DFT results

Crystal	Symmetry	System	Theory	Remark	Result	lab value
Ta2NiP	Amm2	-	DFT-r2SCAN	-	atomic volume 14.2 Å^3/atom	-
wurtzite gallium antimonide	P6_3mc	(21-30) surface, top layer GaSb, then GaSb, from the bulk band edges	DFT-HSE06	-	surface electron affinity χ 3.88 eV	GaSb (zinc blende, F-43m): surface electron affinity = 4.06 eV
Y2Pd3ZnAl4	P-4m2	-	DFT-r2SCAN	-	Fermi-level DOS projected onto Y 4d orbitals (per eV per Y atom) 1.05; Fermi-level DOS projected onto Pd 4d orbitals (per eV per Pd atom) 0.25; Fermi-level DOS projected onto Zn 3d orbitals (per eV per Zn atom) 0.017; Fermi-level DOS projected onto Al 3p orbitals (per eV per Al atom) 0.66	-
SrAuZn2Ga	I4mm	-	DFT-r2SCAN	-	density of states at the Fermi level with spin-orbit coupling 0.46 per eV per atom	-
AgAu4Zn8	Pmm2	-	DFT-r2SCAN	-	plasma frequency ω_p 6.30 eV; rms band velocity at the Fermi level 9.79 ×10⁵ m/s; product of resistivity and mean free path 13.0 ×10⁻¹⁶ Ω m²; minimum plasma frequency 4.68 eV; maximum plasma frequency 7.47 eV; electrical resistivity times electron mean free path (ρ·λ) for transport along the best axis 9.99 ×10⁻¹⁶ Ω m²	-
WMo	C2/m	-	DFT-r2SCAN	-	ρλ product along the least favorable axis 8.30 ×10⁻¹⁶ Ω m²	-
brownmillerite barium indate	-	-	DFT-HSE06	-	calculated direct gap E_g^dir 2.19 eV; calculated fundamental gap including spin–orbit effects 2.19 eV	optical gap = 2.94 eV (at an unstated temperature, by diffuse reflectance spectroscopy, on a polycrystal)
BeSi30N40	Pm	-	DFT-r2SCAN	-	shear modulus of elasticity 134 GPa; Young modulus 340 GPa	-
MgCd4O5	I4/m	-	DFT-r2SCAN	-	shear modulus of elasticity 60.0 GPa; Young modulus 159 GPa; Poisson ratio 0.32; ρ_calc 7.44 g/cm^3; bulk modulus of elasticity 149 GPa; universal anisotropy index (5G_V/G_R + K_V/K_R − 6) 0.03	-
Ag2InGaO4	P-3m1	self-trapped electron	DFT-r2SCAN	no self-trapped carrier was found	self-trapping energy 0.00 eV	-
BaPb3O4	P-62c	-	DFT-PBEsol	-	harmonic average of the effective mass of holes over crystal directions 0.895 m0; isotropic shear modulus μ (Hill approximation) 16.65 GPa; Young's modulus (Voigt–Reuss–Hill average) 42.76 GPa; elastic constant C11 42.84 GPa; elastic constant C12 27.69 GPa	-
Te2O3F2	P-1	F on O's site, site 2i at 0.14 0.68 0.07, in the growth that favours it most	r²SCAN+rVV10 with HSE06 band edges	further charges may be stable	ΔE_f(q = +1) with the Fermi energy at the VBM -2.25 eV; ΔE_f(q = 0) with the Fermi energy at the VBM 1.27 eV; ΔE_f(q = -1) with the Fermi energy at the VBM 4.50 eV	-
tetragonal Ga2Te5(100)/InSe(0001) [P-6m2]	-	-	r²SCAN+rVV10	-	W_sep 0.18 J m-2; shortest distance across the interface 3.66 Å; interface dipole potential -0.07 eV	-
V6MoFe	Cmmm	-	DFT-r2SCAN	-	avg. Bader vol. (V) 11.9 Å^3; avg. Bader vol. (Mo) 18.2 Å^3; avg. Bader vol. (Fe) 15.6 Å^3	-
cubic K2O(110)/monoclinic Cu2GeSe3(010) heterostructure	-	-	r²SCAN+rVV10 with HSE06 band edges	-	VBO (K2O relative to Cu2GeSe3) -1.16 eV; CBO (K2O relative to Cu2GeSe3) 1.57 eV	-
CdZn2(PO4)2	P-1	-	DFT-r2SCAN	-	average net Bader charge per Cd atom 1.42 e; average net Bader charge per Zn atom 1.43 e; average net Bader charge per P atom 3.87 e; average net Bader charge per O atom -1.50 e	-
Ac2CoPuO8	P-1	-	r²SCAN+U shifted to the HSE06 gap	-	n(589 nm) at 38° from the a axis 2.14; refractive index at 589 nm for light polarized at 50° to b 2.49; principal refractive index at 589 nm (axis inclined 28° to c) 2.54	-
Rb3Na2MgF9	P-3m1	-	DFT-r2SCAN	-	charge-current spin polarization P_j -100 %	-
SeO2 (selenium dioxide)	Pna2_1	(120) surface	r²SCAN+rVV10	-	γ_surf 0.29 J m-2	-
Y2P4O13	C222_1	for T = 300 K	DFT-r2SCAN	-	median group speed of heat-conducting phonon modes 2.9 km/s	-
CuAu8In2	C2/m	-	DFT-r2SCAN	-	interband ε_2 at 3 eV 8.0; interband ε_2 at 5 eV 4.6	-
BaSr2MgSi2O8	P-3m1	magnesium-site lithium (Li_Mg), at the allowed chemical potentials that minimize its formation energy	r²SCAN with HSE06 band edges	further charges may be stable	defect formation energy E^f for a mid-gap Fermi level -0.81 eV	-
Hf2ZrCo9	R-3m	-	DFT-r2SCAN	-	nearest-neighbour Co–Co distance 2.38 Å; d_NN(Hf–Co) 2.76 Å; d_NN(Zr–Co) 2.78 Å	-
V5SiB2 T2 phase	-	-	DFT-r2SCAN	-	reflectivity at 450 nm 51 %; reflectivity at 550 nm 50 %; reflectivity at 633 nm 54 %; reflectivity at 650 nm 54 %	-
Hf3Cu4Sn2	P-62m	-	DFT-r2SCAN	-	shear modulus of elasticity 64.5 GPa; Young modulus 167 GPa; Poisson ratio 0.29; ρ_calc 11 g/cm^3; bulk modulus of elasticity 134 GPa; universal anisotropy index (5G_V/G_R + K_V/K_R − 6) 0.27	-
HfTiGe4	Amm2	+1.2% biaxial strain in the (001) plane	DFT-r2SCAN	-	atomic volume 17.2 Å^3/atom	-
SrLaIn	Pnma	-	DFT-r2SCAN	-	indium 5p occupation number per atom 2.8; occupied In 5p band centre relative to E_F -1.13 eV	-
Cs4InAsCl12	P4/mmm	-	r²SCAN+rVV10	-	density of states effective mass for electrons 1.3 m0; conduction-band effective DOS at 300 K 3.6e+19 per cm³; ΔE to next CB 3.63 eV; m_h* 2.5 m0; m*_DOS,h 3.8 m0; N_V (300 K) 1.8e+20 per cm³	-
HfZr2SiC4	P3m1	-	DFT (LDA)	-	calculated band-gap energy 0.94 eV	-
pyrochlore bismuth stannate	-	-	DFT-r2SCAN	-	net magnetic moment μ 0.00 μB per atom	-
tetragonal YSi2(101)/orthorhombic MgSiN2(100)	-	-	r²SCAN+rVV10	-	shortest distance across the interface 1.76 Å; interface dipole potential 0.977 eV	-
Th2Fe17H3	R-3m	-	DFT-r2SCAN	-	net magnetic moment μ 1.89 μB per atom	-